crystal; symmetry; system; functional; remark; result; experiment
Mg2TiNb8O16; #3; -; r2SCANh; -; formation energy from the elements -2.75 eV per atom; -
Cu7Al7Cr6Se20; #5; -; r2SCAN+rVV10; -; total magnetic moment per atom 0.60 μ_B/atom; -
RuMo; #166; -; DFT (PBEsol); -; "lowest optical phonon frequency at Γ (imaginary shown as negative) 113.8 cm⁻¹; phonon resistivity ρ_ph perpendicular to c at room temperature 13.56 μΩ-cm; phonon-limited resistivity along the c axis at room temperature 19.59 μΩ-cm; electron-phonon coupling strength λ 1.075; conduction-electron mean free path at room temperature 4.145 nm"; -
beta-gallium(III) oxide(100) surface; -; -; DFT (r2SCAN); -; valence band maximum below the vacuum level 7.31 eV; -
ScNbF6; #225; -; DFT (r2SCAN); -; B_0 90 GPa; -
Na2HgIn; #216; -; DFT (r2SCAN); -; "theoretical density 6.31 g/cm^3; E_hull (compound itself excluded from the hull) 18 meV/atom; atomisation energy per atom 1.50 eV per atom; density of states at the Fermi level 0.33 per eV per atom"; -
HfTe2 (hafnium ditelluride); #186; -; r2SCAN+D4; -; formation energy from the elements -0.98 eV per atom; -
Li4Mg2CS2; #164; -; r2SCAN+rVV10; -; V/N 14.3 Å³/atom; -
luzonite Al0.25Ga0.75As; #215; -; DFT (PBE); -; formation energy from the elements -0.38 eV per atom; -
VF4 (vanadium tetrafluoride); #14; double counting: following, kelvin: 600; PBEsol+DMFT at 600 K; -; DMFT magnetic-ion character of the band-edge states (lesser of the two edge values, 0 if there is no gap or a broad band defines it) 87 %; -
WCoP2; #194; -; DFT (PBEsol); -; intrinsic resistivity at 300 K 25.6 μΩ-cm; -
LuRuCdH6; #216; -; DFT (PBEsol); -; "theoretical density 8.36 g/cm^3; density of states at the Fermi level 0.39 per eV per atom"; -
rock-salt barium selenide; #225; -; DFT (r2SCAN); -; r2SCAN high-frequency relative permittivity 4.75; electronic permittivity = 4.97 (rock-salt)
ordered Ta0.25Nb0.75P; #5; -; PET-OMAD-S (machine-learned potential); -; "G_VRH 97.24 GPa; VRH-averaged elastic modulus E 247.8 GPa; maximum phonon frequency at Γ (simulation cell) 390.8 cm⁻¹; mixing enthalpy with respect to I41md NbP and I41md TaP -1.808 meV/atom; Poisson's ratio (Voigt–Reuss–Hill average) 0.274; longitudinal sound speed in the polycrystalline material 6.332 km/s"; -
InAlF6; P21/c; -; DFT (r2SCAN); -; formation energy from the elements -3.33 eV per atom; -
LiCuF4; #140; -; hybrid DFT (HSE06); -; calculated lowest direct bandgap 3.74 eV; -
ε-iron(0001) surface; -; film 3.8 angstroms in thickness; DFT (PBE); doubtful; vacuum work function 5.06 eV; Fe (α, Im-3m): work function = 4.5 eV (thermionic)
Rb2MnPdCl6; #123; -; r2SCAN+U; -; "theoretical density 3.58 g/cm^3; E_hull (compound itself excluded from the hull) 14 meV/atom"; -
AgO (silver(I,III) oxide); #5; -; DFT (r2SCAN); -; formation energy from the elements -0.12 eV per atom; AgO (P21/c): formation enthalpy = -12 kJ/mol (at 298 K)
Al3PSb2; #119; shear strain of +3.38% between the [001] and [100] directions; PET-MAD-S 1.6+D3(BJ) (machine-learned potential); -; "energy relative to the unstrained structure 4.168 meV/atom; tangential stress 1.522 GPa"; -
Ca2MgP2; #14; -; DFT (r2SCAN); -; "theoretical density 2.36 g/cm^3; E_hull (compound itself excluded from the hull) 45 meV/atom; atomisation energy per atom 3.73 eV per atom"; -
Rb2HfF6 (rubidium hexafluorohafnate); #87; -; hybrid DFT (HSE06); -; "calculated lowest direct bandgap 8.78 eV; theoretical density 3.64 g/cm^3; E_hull (compound itself excluded from the hull) 21 meV/atom"; -
ZnAl2Se4; I-4; -; DFT-LDA; -; V/N 22.9 Å³/atom; volume = 23.58 Å³/atom (diffraction)
Zr5Os4Cu; #129; -; DFT (r2SCAN); -; formation energy from the elements -0.53 eV per atom; -
SnZn2O3; I4/mmm; -; DFT (PBEsol); -; "theoretical density 6.753 g/cm^3; average nearest-neighbour interatomic distance 2.108 angstrom; a 3.299 angstrom; unit-cell parameter c 13.44 angstrom; mean bond length between the Sn site and its 6 nearest neighbours 2.348 angstrom"; -
cubic BAs; F-43m; +1.6% biaxial strain in the (111) plane; DFT (PBEsol); -; B_0 125 GPa; unstrained BAs (cubic, F-43m): bulk modulus = 148 GPa
Sr center in 10-nm-thick Ga28In8N36; -; -; VASP (PBE+U); -; "E_t − E_v 0.8368 eV; capture barrier for electrons 0.625 eV; common logarithm of the Shockley–Read–Hall recombination lifetime -3.68 s; log₁₀ IQE at 10 A/cm² 1.93 %"; -
BaHo2NiO5; #127; -; DFT (r2SCAN); -; "theoretical density 8.66 g/cm^3; E_hull (compound itself excluded from the hull) -3 meV/atom"; -
Ga2AlAs3; #119; +0.75% uniaxial strain parallel to [100]; DFT (PBEsol); -; "unit-cell parameter c 16.96 angstrom; theoretical density 4.688 g/cm^3; average nearest-neighbour interatomic distance 2.463 angstrom; shortest Al–neighbor distance in the first coordination shell 2.459 angstrom; largest Al–ligand distance in the first coordination shell 2.464 angstrom; mean transverse normal strain -0.187 %"; -
CsTl4I5; #83; -; r2SCAN+rVV10; -; "theoretical density 6.83 g/cm^3; E_hull (compound itself excluded from the hull) 17 meV/atom; atomisation energy per atom 2.67 eV per atom"; -
PbRuO3; #74; -; DFT (r2SCAN); -; total magnetic moment per atom 0.39 μ_B/atom; -
Ba6N2Po3; #167; -; r2SCAN+rVV10; -; "theoretical density 6.36 g/cm^3; atomisation energy per atom 4.14 eV per atom"; -